## hexagonal LiO (P6_3/mmc), at 4.5 GPa
HSEsol results
theoretical electronic band gap: 4.44 eV
experimental value: LiO (P63/mmc) at ambient pressure: optical gap = 3.0 eV (powder, 295 K, UV/Vis diffuse reflectance)

## GeSiO4 (P321)
GGA-PBEsol results
theoretical electronic band gap: 3.60 eV

## Cs3BP2 (C2/c)
HSE results
theoretical electronic band gap: 2.50 eV

## CrCl2·2H2O (C2/m)
r²SCAN+U+rVV10 results
theoretical electronic band gap: 2.03 eV

## BaTiS3 (Pm-3m)
HSE results
theoretical electronic band gap: 0.34 eV
experimental value: BaTiS3 (quasi-1D hexagonal, P63cm): band gap = 0.28 eV (optical absorption)

## W3Ni (Pm-3m)
WC results
theoretical electronic band gap: 0.00 eV

## HgSnF6 (R-3)
HSE results
theoretical electronic band gap: 4.45 eV

## K2CuSbSe4 (C222)
r²SCAN+rVV10 results
theoretical electronic band gap: 0.37 eV

## RbNaCdTe2 (Cccm)
HSEsol results
theoretical electronic band gap: 2.22 eV

## Au2In3Sb (I-42d)
r²SCAN results
theoretical electronic band gap: 0.00 eV

## BaFe2Se4 (I4/m)
r²SCAN results
theoretical electronic band gap: 1.10 eV

## PbGa2SiS6 (P1)
r²SCAN+rVV10 results
theoretical electronic band gap: 2.93 eV

## rock-salt CaSe (Fm-3m), +3% uniaxial strain along [001]
HSE results
theoretical electronic band gap: 3.00 eV
experimental value: unstrained CaSe (NaCl type, Fm-3m): band gap = 3.85 eV (single crystal, 2 K, indirect, X conduction band to Gamma valence band)

## MgZnO2 (R3m), +2.25% uniaxial strain along [11-20], other dimensions held
GGA-PBEsol results
theoretical electronic band gap: 1.55 eV
experimental value: Mg0.5Zn0.5O (alloy): band gap = 4.5 eV (film)

## ZrTiSi4 (F222), +1.5% shear strain between [100] and [010]
GGA-PBE results
theoretical electronic band gap: 0.00 eV

## C15 EuRh2
r²SCAN results
theoretical electronic band gap: 0.00 eV